DFT results

Within Stillinger-Weber (force field), tetragonal Zn₃SeTe₂ (space group P4̄m2) is found to have a volume of 26.5 Å³ per atom.

Within revTPSS, ScCo2 (space group Fd-3m) is found to have a volume of 13.2 Å³ per atom. Measurements on ScCo2 (Fd-3m) find a volume of 13.63 Å³/atom (diffraction).

Within hybrid DFT (HSE06), tetragonal RhNiHg₂ (space group P4/mmm) is found to have a volume of 16.0 Å³ per atom.

TaVPd4 (space group Pmmm) was studied in DFT (r2SCAN), where its volume equals 15.0 Å³ per atom.

Within hybrid DFT (HSE06), rock-salt ScN (space group Fm3̄m) is found to have a volume of 11.3 Å³ per atom. In the lab, ScN (Fm-3m) shows a volume of 10.94 Å³/atom (diffraction).

Within r2SCAN+rVV10, Ba2AgHfSe5 (space group Cmc21) is found to have a volume of 27.8 Å³ per atom.

triclinic InI₂Br (space group P1) was studied in r2SCAN+rVV10, where its volume equals 36.7 Å³ per atom.

rhombohedral Mg₂Zn₃Se₂Te₃ (space group R3m) was studied in PET-MAD-S 1.6 (machine-learned potential), where its volume equals 27.9 Å³ per atom.

Within DFT (PBEsol), tetragonal Ca₃Ag₂Ga (space group P4/mmm) (+1% (100) biaxial strain) is found to have a volume of 24.3 Å³ per atom.

rhombohedral LiScSn₂O₆ (space group R3) (+1.2% [0001] uniaxial strain) was studied in DFT (r2SCAN), where its volume equals 11.5 Å³ per atom.

epsilon-Au₃In was studied in MACE-MPA-0 (machine-learned potential), where its volume equals 19.0 Å³ per atom. As measured, it has a volume of 17.98 Å³/atom (diffraction).

monoclinic Zn₂Zr₇N₁₀ (space group C2/m) was studied in DFT (r2SCAN), where its volume equals 13.6 Å³ per atom.